Formula  Symmetry  System  Method  Remark  Result  measured
Sr3ZrO5  Immm  -  DFT (r2SCAN)  -  ρ 4.97 g/cm³; cohesive energy (E_coh) 6.02 eV/atom  -
boron carbide (B13C2)  -  (0001) slab, top layer half a layer of B, then 3 B  DFT (r2SCAN)  -  work function 5.26 eV  -
Ge  -  Bi_Ge-Si_Ge complex  hybrid DFT (HSE06)  -  E_bind for p-type limit, EF = Ev (energy released on pairing) -0.03 eV; E_bind for EF = Ev + Eg/2 (energy released on pairing) -0.03 eV; E_bind for n-type limit, EF = Ec (energy released on pairing) -0.03 eV; E_bind for neutral defects (energy released on pairing) -0.03 eV  -
sinhalite (AlMgBO4)  -  -  a hybrid's calculation of manganese's light (HSE06 ΔSCF on r²SCAN+U's structure, scaled to measurement)  -  luminescence energy of divalent manganese 1.8 eV  -
AgBrF3  P1  -  r²SCAN+rVV10  -  E_hull 87 meV atom⁻¹; cohesive energy (E_coh) 2.44 eV/atom; ρ 4.62 g/cm³  -
Ag3Cu3P2S8  P1  Ag vacancy, site 1a at 0 0 0, in the growth that favours it most  r²SCAN with HSE06 band edges  -  charge-state 0 formation energy (EF at the VB maximum) 0.52 eV; charge-state -1 formation energy (EF at the VB maximum) 0.65 eV  -
ordered In0.75Ga0.25Te0.125Se0.875  Cm  nanosheet, 2 layers  HSE06+D3  doubtful  surface ionization potential (IP) 5.86 eV  -
Sr6Co(CN2)2N3  P21212  at 300 K  DFT (r2SCAN)  -  phonon thermal conductivity along the a axis 1.4 W m-1 K-1; κL along b 0.93 W m-1 K-1  -
Al2SiO5  Pnnm  -  DFT (r2SCAN)  -  K0 159 GPa  bulk modulus = 159 GPa (andalusite)
glassy Si0.61Y0.39O0.6N0.8  -  -  r²SCAN+rVV10  a learned potential made the glass  electronic dielectric constant 4.03; static dielectric constant ε0 13.0  -
cubic BN  -  O_N-S_N complex  hybrid DFT (HSE06)  -  metastable E(2+/+) - E_VBM 4.34 eV; metastable E_CBM - E(2+/+) 1.45 eV; metastable E(+/0) - E_VBM 4.31 eV; metastable E_CBM - E(+/0) 1.48 eV  -
Al2GaTe3  C2/m  conduction-band electrons  HSE06+SOC  -  largest ratio of power factor to scattering time at 300 K 17 ×10¹⁰ W/(m K² s); largest ratio of power factor to scattering time at 600 K 47 ×10¹⁰ W/(m K² s); largest ratio of power factor to scattering time at 900 K 75 ×10¹⁰ W/(m K² s)  -
KUPuBr6  P-31c  -  r²SCAN+U  -  5f orbital population per Pu atom (occupied states) 6.0; Pu 5f-band center vs. VBM (occupied states) -0.35 eV; 4p orbital population per Br atom (occupied states) 5.4; Br 4p-band center vs. VBM (occupied states) -4.85 eV  -
NpLa3O7  P-1  -  r²SCAN+U  -  μ_0M_s 0.13 T  -
Cu3Zn  Pm-3m  -  DFT (r2SCAN)  -  main component Vzz of the EFG tensor at Cu -1.91 ×10²¹ V/m²; electric field gradient asymmetry η at the copper nucleus 0.00; magnitude of the Cu quadrupole coupling constant 10.2 MHz; highest NQR transition frequency for Cu 5.09 MHz; main component Vzz of the EFG tensor at Zn 0.00 ×10²¹ V/m²  -
SrCa3Si2  Pmc21  -  DFT (r2SCAN)  -  volume per atom 29.0 A^3/atom  -